DFT results

| Crystal | Symmetry | Case | Theory | Remark | Result | lab value |
|---|---|---|---|---|---|---|
| Bi4GeSe7 | P-3m1 | holes | r2SCAN + SOC | The undoped crystal's own electrons and holes change the coefficient by 10 μV/K or more up to 10¹⁸ per cm³ at 300 K, up to 10¹⁹ at 600 K and up to 10²⁰ at 900 K, and the second set's often at heavier doping and lower temperature too. Those values, of which some even have their sign reversed, hang on the gap, and on giving electrons and holes the same relaxation time. r2SCAN usually makes a gap too narrow. HSE06 gives these bands a gap of 0.23 eV | S at carrier concentration 1e+18 cm⁻³ and T = 300 K 279 uV/K; S at carrier concentration 1e+19 cm⁻³ and T = 300 K 183 uV/K; S at carrier concentration 1e+20 cm⁻³ and T = 300 K 140 uV/K; S at carrier concentration 1e+21 cm⁻³ and T = 300 K 50 uV/K | - |
| Be2MgSe3 | Cc | - | r2SCAN meta-GGA | signs depend on the cell's orientation | lattice contribution to the linear electro-optic coefficient r33 -1.25 pm/V; lattice contribution to the linear electro-optic coefficient r11 0.75 pm/V; lattice contribution to the linear electro-optic coefficient r21 -0.67 pm/V; lattice contribution to the linear electro-optic coefficient r62 -0.64 pm/V; lattice contribution to the linear electro-optic coefficient r42 0.44 pm/V; lattice contribution to the linear electro-optic coefficient r51 0.42 pm/V | - |
| AgCu7 | P-1 | - | r2SCAN meta-GGA | - | ΔHf 0.06 eV per atom | - |
| C34H20F4O2 | P-1 | - | r2SCAN+D3(BJ) | without LO-TO splitting | ω_max(Γ) 3240 cm^-1 | - |
| orthorhombic Ca2Si | Pnma | at 600 K | r2SCAN meta-GGA | - | lattice thermal conductivity κL of an individual 100 nm crystallite along the a axis 1.1 W/m·K; lattice contribution to the thermal conductivity along b within one grain of size 100 nm 1.2 W/m·K; lattice thermal conductivity κL of an individual 100 nm crystallite along the c axis 1.3 W/m·K | - |
| MgBaSiSe4 | P2_1/m | - | r2SCAN+rVV10 | - | magnitude of the Mg quadrupole coupling constant 5.62 MHz; maximum magnesium nuclear quadrupole resonance (NQR) frequency 1.58 MHz; silicon electric field gradient (Vzz) -1.09 ×10²¹ V/m²; silicon electric field gradient (EFG) asymmetry parameter 0.78 | - |
| BaRh2B2N | I4/mmm | - | r2SCAN meta-GGA | - | imaginary dielectric function ε2 (interband only) at 3 eV 15; imaginary dielectric function ε2 (interband only) at 5 eV 5.6 | - |
| Na3SiSe4 | P21/c | P on Se's site, site 4e at 0.48 0.15 0.22 | r2SCAN+rVV10 with HSE06 band edges | - | photoluminescence linewidth at 300 K for recombination of a valence-band hole with the defect in charge state -1 0.41 eV | - |
| Sc3SeP2 | Immm | - | DFT-LDA | - | volume 18.1 A^3/atom | - |
| IrSr4O6 (01-12) surface | R-3c | half a plane of Sr termination above O | r2SCAN meta-GGA | The ionisation energy lies outside the usual range, so it may be wrong | azimuthally averaged tensile surface stress 1.0 N/m | - |
| ZnK2Se2 | Ibam | in the unit cell of K2MnSe2 | DFT (PBEsol) | - | compression modulus 20 GPa | - |
| orthorhombic silicon(IV) sulfide | - | S-site Cl, defect formation energy minimized over growth conditions | r2SCAN+rVV10 with HSE06 band edges | - | E_form (EF at midgap) 1.77 eV | - |
| InAl2 | I4/mmm | - | r2SCAN meta-GGA | without LO-TO splitting | ω_max(Γ) 275 cm^-1 | - |
| Ir4YGe6 | I-42m | - | r2SCAN meta-GGA | - | elastic stiffness constant C11 291 GPa; elastic stiffness constant C12 98.3 GPa; elastic stiffness constant C13 106 GPa; elastic stiffness constant C33 311 GPa; elastic stiffness constant C44 80.0 GPa; elastic stiffness constant C66 34.8 GPa | - |
| Mn2Ni9Ge | P4/mmm | - | r2SCAN meta-GGA | - | local magnetic moment on Mn 3.55 μB | - |
| iridium disulphide | Pnma | - | r2SCAN meta-GGA | - | hole eff. mass (b direction) 0.79 mₑ; effective mass of holes in the a direction 1.4 mₑ; c-axis hole effective mass 3.4 mₑ | - |
| ordered In0.5Al0.5Sb | R3m | native Al interstitial, defect formation energy minimized over growth conditions | r2SCAN+rVV10 with HSE06 band edges | further charges may be stable | formation energy at the VBM for charge state +3 1.95 eV; formation energy at the VBM for charge state +2 1.69 eV; formation energy at the VBM for charge state 0 3.21 eV | - |
| In2Ti6N | Fm-3m | - | HSE06 hybrid DFT | - | volume 15.9 A^3/atom | - |
| TmOI | P4/nmm | - | r2SCAN+rVV10 | - | volume 22.6 A^3/atom | volume 23.08 Å³/atom (diffraction) |
| Ti2Hf4Ge3C3 | C2/c | - | r2SCAN meta-GGA | - | ΔHf -0.88 eV per atom | - |
| CuSiO | C2 | - | r2SCAN meta-GGA | - | energy relative to the most stable decomposition products 88 meV/atom | - |
| AlGaNaAsTe2 | Pmm2 | - | G₀W₀@r2SCAN (with r2SCAN's spin-orbit coupling added) | - | calculated smallest direct gap from G0W0 with spin-orbit coupling 1.59 eV; calculated difference between the direct and fundamental band gaps (G0W0+SOC) 0.00 eV | - |
| Hf7PdO16 (221) surface | C2/c | - | r2SCAN meta-GGA | - | surface energy 1.44 J/m² | - |
| IrSnTe | P2_1/c | - | r2SCAN meta-GGA | - | ΔHf -0.40 eV per atom | - |
| Pd4Zr3Ge2Si2 | C2/m | neutral Zr vacancy (6-fold site), supercell size: 33 atoms | r2SCAN meta-GGA | - | DOS within ~0.4 eV of EF 0.344 states/eV per atom | - |
| TaO glass (atomic ratio Ta:O = 28.6:71.4) | - | Ta-site As, averaged over sites | HSE06 hybrid DFT | this method failed its lab check; a learned potential made the glass | E(2-/0) - E_VBM 2.96 eV; E_CBM - E(2-/0) 1.93 eV | - |
| fcc Au (111)/orthorhombic InSbS3 (001) contact | - | - | r2SCAN+rVV10 with HSE06 band edges | this method failed a lab check: a barrier's change between two metals on one substrate | n-type Schottky barrier height 0.490 eV; p-type Schottky barrier height 1.66 eV | - |
| NbCuTe2 | P2_1/m | - | r2SCAN meta-GGA | - | density ρ 7.53 g/cm3; energy relative to the most stable decomposition products 24 meV/atom; atomization energy per atom 4.12 eV per atom; DOS at the Fermi level 0.34 per eV per atom | - |
| Ni2FeCr | I-4m2 | - | r2SCAN meta-GGA | - | hyperbolic window width 0.00 eV; average interband contribution to Im(ε) in the 800–2500 nm range 38 | - |
| G-phase Ni16Hf6Si7 | - | - | r2SCAN meta-GGA | without LO-TO splitting | ω_max(Γ) 421 cm^-1 | - |
| Mn2FeCr3O8 | R-3m | - | r2SCAN+U | - | site magnetic moment (max.) 4.00 μB; saturation magnetization 0.00 T; energy gain of the FM state over the most stable alternative spin configuration -66 meV per magnetic atom | MnFe0.5Cr1.5O4 (alloy, spinel, Fd-3m): saturation moment per atom 0.111 μB |
| FeCoAl3 | P4mm | - | r2SCAN meta-GGA | - | density ρ 5.27 g/cm3; atomization energy per atom 4.35 eV per atom; DOS at the Fermi level 0.313 per eV per atom | - |